When ZrRh2Al5 in I4/mmm is calculated with r2SCAN, the optical absorption per unit volume of a small spherical particle in water between 400 and 700 nm is 13 μm²/μm³ and the optical absorption per unit volume of a small spherical particle in water between 700 and 1350 nm is 4.8 μm²/μm³.
We ran r2SCAN on SrCaCu3 in Cmcm and found that its principal component of the electric field gradient at the strontium site is -3.12 ×10²¹ V/m², its Sr quadrupolar asymmetry parameter ηQ is 0.03, its size of the Sr NMR quadrupolar coupling CQ is 23.0 MHz, its highest pure quadrupole resonance frequency of strontium is 3.84 MHz, its principal component of the electric field gradient at the calcium site is -0.94 ×10²¹ V/m² and its Ca quadrupolar asymmetry parameter ηQ is 0.06.
When BaTiS4 in C2/c is calculated with r2SCAN+rVV10 and r2SCAN, the ν of the strongest IR band is 417 1/cm, the intensity of the strongest IR band is 670 km/mol, the total IR intensity is 2204 km/mol and the maximum polar LO phonon wavenumber is 504 1/cm.
We ran r2SCAN on Rb2TlIrO4 in I-4m2 and found that its average electron effective mass is 1.80 m_e.
We ran r2SCAN with spin–orbit coupling on negative charge carriers (e⁻) in SrZrF6 in Cmme (remark: The electrons are so heavy that they may hop rather than move in bands, which the calculation assumes) and found that its largest ratio of power factor to scattering time at 300 K is 8.0 ×10¹⁰ W/(m K² s), its largest ratio of power factor to scattering time at 600 K is 9.0 ×10¹⁰ W/(m K² s) and its largest ratio of power factor to scattering time at 900 K is 8.7 ×10¹⁰ W/(m K² s).
We ran r2SCAN on Sc4Au5Al in P4/mmm and found that its interband contribution to ε2 at 0.5 eV is 86, its interband contribution to ε2 at 0.75 eV is 40, its interband contribution to ε2 at 1 eV is 27, its interband contribution to ε2 at 1.25 eV is 18, its interband contribution to ε2 at 1.5 eV is 15 and its interband contribution to ε2 at 2 eV is 9.5.
When Ruddlesden-Popper Ca3Ru2O7 is calculated with PBEsol+U, the electronic dielectric constant is 8.64, the ε_ion is 11.0, the index of refraction is 2.94, the birefringence Δn is 0.367, the sub-bandgap reflectance is 0.242 and the clamped-ion polarisability is 24.7 Å³ per formula unit.
We ran GW (G0W0@r2SCAN) on orthorhombic BaSi2 in Pnma (+1.6% biaxial strain in the (010) plane) and found that its theoretical smallest direct gap is 1.618 eV. Experiment gives BaSi2 (Pnma) a smallest direct gap of 1.39 eV (film, 500 nm, 295 K, direct absorption edge from photocurrent spectrum).
We ran r2SCAN on TiIr4Al5 in P4/mmm and found that its Ti-site μ_spin magnitude (incl. SOC) is 0.46 μ_B.
We ran r2SCAN+U on CsNiAsF6 in C2 and found that its V/N is 18.1 Å3/atom.
We ran HSE06 on TlBa2CuHgO5 in I4mm and found that its largest sphere-integrated Cu moment magnitude is 0.81 μ_B and its largest sphere-integrated O moment magnitude is 0.33 μ_B.
When Ta3C2P in P6_3/mmc is calculated with r2SCAN, the number of electrons in occupied 5d states per Ta atom is 3.9, the number of electrons in occupied 2p states per C atom is 3.4, the centre of gravity of the occupied C 2p states with respect to the Fermi energy is -5.05 eV, the number of electrons in occupied 3p states per P atom is 3.6 and the centre of gravity of the occupied P 3p states with respect to the Fermi energy is -4.74 eV.
We ran r2SCAN+rVV10 on Pb9TiO11 in P4 and found that its V/N is 18.1 Å3/atom.
We ran r2SCAN+rVV10, with independent particles on laitakarite (Bi4Se3) and found that its extinction coefficient κ of the film at a wavelength of 193 nm is 1.36 and its n (film, λ = 193 nm) is 0.82.
When NH4NiMoSe4 in P1 is calculated with r2SCAN+rVV10 shifted to the HSE06 gap, the refractive index n at 38° from [010] (λ = 589 nm) is 2.48, the 589 nm index of refraction with vibration direction nearly normal to (001) is 2.50 and the refractive index at 589 nm in a direction 13° from the a axis is 2.98.
When YPtSn in Pnma is calculated with r2SCAN, the unscreened Drude plasma energy is 3.91 eV, the lowest unscreened intraband plasma energy over electric-field directions is 3.21 eV, the lowest plasmon energy is 14.27 eV, the solar energy absorption of an opaque layer is 49 %, the luminous transmittance of a 10 nm thick film is 36 % and the hyperbolic bandwidth is 0.00 eV.
We ran r2SCAN on Sc2RuGa3 in P6_3/mmc and found that its CIELAB lightness is 78, its CIE 1976 a* coordinate is -1, its CIELAB b* (+ yellow, − blue) is 4 and its CIELAB chroma C* is 4.
We ran PET-OMat-S (machine-learned potential) on AsTe2 in C2/m (+1.5% shear strain between [001] and [010]) and found that its softest optical mode frequency at q = 0 (negative if unstable) is -35.82 1/cm.
When the 193Ir Mössbauer spectrum of Ba2IrGe in R3m is calculated with r2SCAN+rVV10, the isomer shift (IS) at the Ir site relative to Ir metal is 0.80 mm/s.
When YHf3N5 in R3 is calculated with r2SCAN, the ΔHf is -1.69 eV/atom.
We ran r2SCAN+rVV10 on C14H11N5 in P-1 and found that its second-order elastic constant C24 is 0.7 GPa, its second-order elastic constant C25 is -1.5 GPa, its second-order elastic constant C26 is -2.2 GPa, its second-order elastic constant C34 is 7.9 GPa, its second-order elastic constant C35 is -0.4 GPa and its second-order elastic constant C36 is -1.9 GPa.
We ran HSE06 on a neutral missing Ni atom (VNi) in NiN2S2 in C2/m (supercell of 35 atoms) (remark: doubtful) and found that its theoretical largest spacing between adjacent energy levels near the Fermi level is 0.471 eV and its theoretical energy gap between occupied and unoccupied states is 0.471 eV.
When LaNiRh2 in R-3m is calculated with r2SCAN, the ρ × λ (worst axis) is 20.9 ×10⁻¹⁶ Ω m².
When a missing Ir atom (VIr) in TiFeIrAl in F-43m is calculated with r2SCAN with HSE06 band edges, the (0/−) defect level above the top of the valence band is 0.00 eV, the (0/−) defect level below the bottom of the conduction band is 1.62 eV, the (−/2−) defect level above the top of the valence band is 0.01 eV, the (−/2−) defect level below the bottom of the conduction band is 1.61 eV, the (2−/3−) defect level above the top of the valence band is 0.03 eV and the (2−/3−) defect level below the bottom of the conduction band is 1.59 eV.
We ran r2SCAN on CeZrN2Te in P2_1/m and found that its principal component of the electric field gradient at the zirconium site is 11.1 ×10²¹ V/m², its Zr quadrupolar asymmetry parameter ηQ is 0.51, its size of the Zr NMR quadrupolar coupling CQ is 47.1 MHz, its highest pure quadrupole resonance frequency of zirconium is 13.5 MHz, its principal component of the electric field gradient at the tellurium site is -3.56 ×10²¹ V/m² and its Te quadrupolar asymmetry parameter ηQ is 0.73.
We ran r2SCAN+rVV10 on amorphous Ta2O5-HfO2 (molar ratio 58.7:41.3) (remark: a learned potential made the glass) and found that its volumetric mass density is 8.025 g/cm³, its Young's modulus is 106.188 GPa, its ⟨CN_cation⟩ is 5.866, its average bond length is 2.003 Å and its formation energy E_f is -3.188 eV/atom.
We ran r2SCAN, for the best-conducting or the mean polarisation on Ba8MnGe in P4/nmm (wavelength: 555, thickness: 10) (remark: above a zero of ε1 at 0.25 eV that is too damped to count) and found that its lowest plasmon energy ħω_p (highest-conductivity or averaged polarization) is 6.93 eV.
When ordered BaZr0.25Ti0.75O3 in R-3m is calculated with r2SCAN shifted to the HSE06 gap, the energy at which direct absorption first reaches 1 per micrometre is 4.03 eV, the theoretical absorption edge offset above Eg is 0.39 eV, the energy at which direct absorption first reaches 10 per micrometre is 4.58 eV, the linear absorption coefficient (direct transitions, 589 nm) is 0.00 per μm and the limiting efficiency of a 0.5-micrometre-thick solar cell based on the direct absorption spectrum is 0.1 %.
We ran r2SCAN+rVV10 on Ta2NiTe7 in C2/m and found that its ρ × λ (worst axis) is 749 ×10⁻¹⁶ Ω m².
When a Ge–vacancy defect pair (GeAl–VO) in corundum (Al2O3) is calculated with HSE06 (remark: Ge_Al–v_O(-3) can rearrange into a lower defect; Ge_Al–v_O can rearrange into a lower defect; shallow levels aren't counted), the lower limit of the stable charge-state range is -3 e.
We ran LAK on Ni4BGe in P4/mmm (remark: doubtful: it includes the strain energy of another functional's geometry) and found that its ΔHf is -0.06 eV/atom.
We ran HSE06 with spin–orbit coupling on electrons in Ba4Zn3F14 in P-62m and found that its largest ratio of power factor to scattering time at 300 K is 3.1 ×10¹⁰ W/(m K² s), its largest ratio of power factor to scattering time at 600 K is 8.5 ×10¹⁰ W/(m K² s) and its largest ratio of power factor to scattering time at 900 K is 15 ×10¹⁰ W/(m K² s).